Calculated properties

1. NaSr3SbO6 (space group R-3c): DFT (r2SCAN) static dielectric constant κ 11.9
2. ZnSiN2 (space group R-3m), ε_biax = +2% in the (11-20) plane, all other strains zero: DFT-PBEsol mean nearest-neighbour (NN) spacing 1.999 Å, shortest center-to-vertex distance in the N coordination polyhedron 1.922 Å, maximum first-shell N–neighbour separation r_max 1.955 Å
3. LaHfTa5Mo3 (space group P4/nmm): DFT (r2SCAN) V/N 19.3 Å3/atom
4. CdZnSeTe (space group P3m1), +1% biaxial strain in the (0001) plane: Stillinger-Weber (force field) lowest optical phonon frequency at Γ (imaginary shown as negative) 68.88 1/cm
5. CuInP2S6 (space group Cc): DFT (LDA) heat of formation -0.38 eV/atom
6. half-Heusler TaRuSb, temperature: 300: Boltzmann equation in PET-OMat, on a structure that the potential relaxed and DFT didn't mean lattice thermal conductivity κL at room temperature (BTE, machine learning potential) 14.89 W/mK, maximum directional lattice thermal conductivity κ_lat at room temperature (BTE with MLIP force constants) 14.89 W/mK, lowest directional lattice thermal conductivity at room temperature from the Boltzmann transport equation with a machine-learning interatomic potential 14.89 W/mK, ratio of maximum to minimum directional lattice thermal conductivity at room temperature from the Boltzmann transport equation with a machine learning interatomic potential 1.00, MLIP-BTE average κ_lat at room temperature with no isotope scattering 15.05 W/mK, mean relative phonon linewidth at room temperature (BTE, machine-learning potential) 0.6 %
7. rutile (TiO2): DFT (r2SCAN) heat of formation -3.33 eV/atom [experimental value: formation enthalpy -220.1 kcal/mol (rutile)]
8. Cu3InSe4 (space group I-42m): DFT-PBEsol mass density 5.93 g/cc, density of states at the Fermi energy 0.68 per eV per atom
9. ThNI(001) slab (space group P4/nmm): r2SCAN+rVV10 E_vac − E_VBM (semilocal DFT) 6.18 eV, surface semilocal EA 3.14 eV
10. Cd3PCl3 (space group Pm-3m): hybrid DFT (HSE06) calculated band-gap energy 0.59 eV [experimental value: Cd3PCl3 (phase not stated): optical gap 2.7 eV (UV-visible absorption)]
11. EuZn2Si2 (space group I4/mmm): DFT (r2SCAN) maximum atomic magnetic moment μ_max 6.81 Bohr magnetons, saturation magnetization 0.89 T, spin polarization ratio at the Fermi energy (absolute value) 40 %, min(E_non-FM) − EFM 13 meV per magnetic atom
12. Sn2SeI2 (space group P-3m1): DFT (r2SCAN) ε∞ 10.12
13. LaYO3 (space group P3m1): DFT-PBE calculated band-gap energy 4.02 eV
14. hexagonal MgB2: DFT-PBE mean density of states in a window of roughly ±0.2 eV centred on EF 0.235 states/eV per atom, average Fermi velocity 8.350 10⁵ m/s, orientationally averaged unscreened plasma frequency 7.035 eV, basal-plane Drude plasma energy ħω_p 7.154 eV, Drude plasma frequency for light polarized along c 6.790 eV, ρ0λ averaged over transport directions 9.103 10⁻¹⁶ Ω m² [experimental value: plasma energy 6.3 eV (roughly, along c, from the spectral weight below 1.7 eV, at room temperature, by ellipsometry and reflectivity, on a single crystal), plasma energy 6.3 eV (in the basal plane, 295 K, ellipsometry and reflectivity)]
15. tetragonal AgI: r2SCAN+rVV10 (remark: without LO-TO splitting) top zone-centre optical mode 124 1/cm [experimental value: AgI (P63mc): highest zone-centre phonon 112 cm⁻¹ (nanostructure, Raman scattering)]
16. Cs2TaO3F (space group I4mm): r2SCAN+rVV10 mass density 6.78 g/cc, formation energy with respect to competing phases 1 meV/atom, atomization energy per atom 5.66 eV/atom